GaAl4As4Bi in I-4m2
functional: GFN1-xTB (tight binding)
remark: without LO-TO splitting
ω_max(Γ): 333 cm⁻¹

YCuS2 in P212121
functional: r2SCAN meta-GGA
largest linear electro-optic coefficient: 2.07 pm/V
maximum electro-optic figure of merit n³r: 43.9 pm/V
maximum electro-optic figure of merit n³r/ε (ε along the field): 2.65 pm/V

C6H12N6O10Zn in P-1
functional: r2SCAN+rVV10
mean Bader charge on zinc atoms: 1.40 e
mean Bader charge on carbon atoms: 0.44 e
mean Bader charge on oxygen atoms: -0.84 e
mean Bader charge on nitrogen atoms: -0.21 e
mean Bader charge on hydrogen atoms: 0.47 e

Sr2Cu2CoO2S2 in I4/mmm
functional: HSEsol
remark: the magnetic order is undecided
max. atomic moment: 2.46 Bohr magnetons
net magnetization: 0.00 T
experiment: ordered moment = 3.81 μB (for Co, powder neutron diffraction)

GaSe2 in P1, hole carriers
functional: HSE06+SOC
300 K Seebeck coefficient when doped to 1e+18 carriers per cubic centimeter: 585 μV/K
300 K Seebeck coefficient when doped to 1e+19 carriers per cubic centimeter: 387 μV/K
300 K Seebeck coefficient when doped to 1e+20 carriers per cubic centimeter: 196 μV/K
300 K Seebeck coefficient when doped to 1e+21 carriers per cubic centimeter: 59 μV/K

CaPdAuBi in F-43m
functional: r2SCAN meta-GGA
remark: elastically unstable
elastic constant C11: 76.2 GPa
elastic constant C12: 79.0 GPa
elastic constant C44: 31.8 GPa

BaHf4(PO4)6 in R-3
functional: r2SCAN meta-GGA
me* in the ab plane: 3.0 m_e
electron effective mass along c: 5.8 m_e

Ni7Sb in Fm-3m
functional: r2SCAN meta-GGA
crystal density: 9.520 g/cc
average nearest-neighbour interatomic distance: 2.542 Å
length of lattice vector a: 7.189 Å
mean distance between the nickel site and the 12 closest atoms: 2.542 Å

cubic NbN(100) on hexagonal SrAgP(10-14)
functional: r2SCAN+rVV10
remark: this method failed a lab check: work of separation
work per unit area to separate the interface into two free surfaces: 0.94 J/m^2

RaCdO2(001) surface in I4/mcm
functional: r2SCAN meta-GGA
surface energy σ: 0.6 J/m^2

TiNb2C3 in Immm
functional: r2SCAN meta-GGA
magnetic moment per atom: 0.0 μ_B/atom

Li2PtS2 in Immm
functional: r2SCAN meta-GGA
conduction-band effective mass: 0.50 m_e

P63/mcm Zr5Ge3(10-10) on P4/nmm SnO(001)
functional: r2SCAN+rVV10 with HSE06 band edges
remark: this method failed a lab check: a barrier's change between two metals on one substrate
n-type barrier height: -0.176 eV
p-type barrier height: 0.418 eV

La2PtSn in Amm2
functional: r2SCAN meta-GGA
La 5d PDOS at EF (states/eV/La atom): 0.33
La 4f PDOS at EF (states/eV/La atom): 0.052
Pt 5d PDOS at EF (states/eV/Pt atom): 0.10
Sn 5s PDOS at EF (states/eV/Sn atom): 0.016
Sn 5p PDOS at EF (states/eV/Sn atom): 0.46

MgZn5S3Te3 in P3m1, neutral Zn_{Te} defect (site 3 of 3), 36-atom supercell, referenced to the pure elements
functional: DFT (PBEsol)
defect formation energy: 3.4 eV

ordered CdS0.2Te0.8 in C2/m
functional: r2SCAN meta-GGA
average volume per atom: 27 Å³/atom

Sn4Sb3Te in Cmmm, Se_{Te} defect, 1 of 4 replaced
functional: DFT-LDA
remark: doubtful: it includes the strain energy of another functional's geometry
substitutional energy: -0.3 eV

Ta2Ni3Ir3 in Pmmm
functional: r2SCAN meta-GGA
DOS at the Fermi level: 0.40 per eV per atom

La3SiN4F in Pnma, 300 K
functional: r2SCAN meta-GGA
frequency at 50% cumulative lattice thermal conductivity: 52 cm⁻¹
frequency at 90% cumulative lattice thermal conductivity: 260 cm⁻¹

Ba2GaGeN in P21/m, Ga–Ge antisite pair, charge: 0
functional: r2SCAN+rVV10
formation energy of a pair of neighbouring anti-site defects: 0.67 eV

C10H18N2O2 in P-1
functional: r2SCAN+rVV10
elastic shear modulus: 5.0 GPa
modulus of elasticity in tension: 13.0 GPa
ν: 0.30
crystal density: 1.21 g/cc
bulk modulus of elasticity: 9.5 GPa
universal anisotropic index: 3.4

CoRuAs in F-43m
functional: DFT (PBEsol)
remark: doubtful
magnetic moment per atom: 0.1 μ_B/atom

FrRuS2 in Immm
functional: r2SCAN+rVV10 shifted to the HSE06 gap
calculated absorption onset relative to the band gap: 0.21 eV
energy at which direct absorption first reaches 10 per micrometre: 1.27 eV
limiting efficiency of a 0.5-micrometre-thick solar cell based on the direct absorption spectrum: 25.3 %

Mg2Sc2Pd(110) surface in I4/mmm, 9.2 Å thick
functional: r2SCAN-L
work function Φ: 3.4 eV